Compound, Space group, System, Theory, Remark, Result, experimental value
gahnite (ZnAl2O4), -, at 12 GPa, PET-OMat-S (machine-learned potential), -, average volume per atom 9 Å^3/atom, ZnAl2O4 (Fd-3m) at ambient pressure: volume 9.44 Å³/atom (diffraction)
monoclinic Br2 Cr1 F2 K1, #13, -, r²SCAN+U, -, calculated Eg 2.2 eV, -
hexagonal As1 Li3, #191, -, DFT (PBEsol), doubtful, ε(0) 8, -
Heusler ScNi2Sn, Fm-3m, -, DFT (PBEsol), -, crystallographic density Dx 7.920 g/cc; ⟨dNN⟩ 2.675 angstrom; lattice parameter a 6.177 angstrom; average nearest-neighbor distance at the 8-coordinate Sn site 2.675 angstrom, a = 6.228 Å (diffraction)
tetragonal Bi2 La1 Pd1, #129, -, r²SCAN+rVV10, -, crystallographic density Dx 10.17 g/cc; energy relative to the most stable decomposition products 4 meV atom⁻¹; cohesive energy 4.26 eV atom⁻¹; density of states at the Fermi level 0.67 per eV per atom, -
β-Ag2Te, -, -, r²SCAN+rVV10, -, crystallographic density Dx 8.24 g/cc; energy relative to the most stable decomposition products 34 meV atom⁻¹; cohesive energy 3.00 eV atom⁻¹; density of states at the Fermi level 0.00 per eV per atom, "density 8.4 g/cm³ (hessite), cohesive energy 2.82 eV per atom (heats of formation)"
trigonal Ba1 Cl6 La1 Li1, #143, -, r²SCAN+rVV10, -, crystallographic density Dx 3.70 g/cc; energy relative to the most stable decomposition products 32 meV atom⁻¹; cohesive energy 4.50 eV atom⁻¹, -
orthorhombic C1 Te1 W1, #36, "freestanding sheet, 2 layers", PBE+D3(BJ), doubtful, cleaving energy -0.1 J m⁻², -
tetragonal Au1 Be2 Cu1, #123, -, DFT (r2SCAN), -, magnetic moment 0.0 Bohr magnetons per atom, -
rhombohedral Ga1 In1 S1 Se1, #160, "freestanding sheet, 3 layers", PBE+D3(BJ), -, cleaving energy 0.3 J m⁻², -
monoclinic B2 H6, #12, -, r²SCAN+D4, -, crystallographic density Dx 0.63 g/cc, "B2 H6 (phase not stated): density 0.577 g/cm³ (90 K, solid diborane)"
tetragonal C2 Ta1 Ti1, #123, -, PET-MAD-S 1.6 (machine-learned potential), -, average volume per atom 11 Å^3/atom, -
orthorhombic Ca1 Cs2 O4 Si1, #62, -, DFT (r2SCAN), -, average volume per atom 19 Å^3/atom, -
1T-SnSe2, #164, "freestanding sheet, 1 layer", r²SCAN+rVV10, -, cleaving energy 0.3 J m⁻², -
monoclinic F1 Fe1 H2 O2, #9, transition: Néel, r²SCAN+U fit to orders, -, Curie-Weiss temperature from energy mapping -685 K; spin-wave bandwidth from exchange constants fitted to magnetic orderings 66 meV; spin-wave speed c from a spin model fitted to the energies of magnetic orderings 23.0 km/s, -
tetragonal Sb2 Zr1, #129, -, r²SCAN+rVV10, -, formation enthalpy -0.6 eV atom⁻¹, -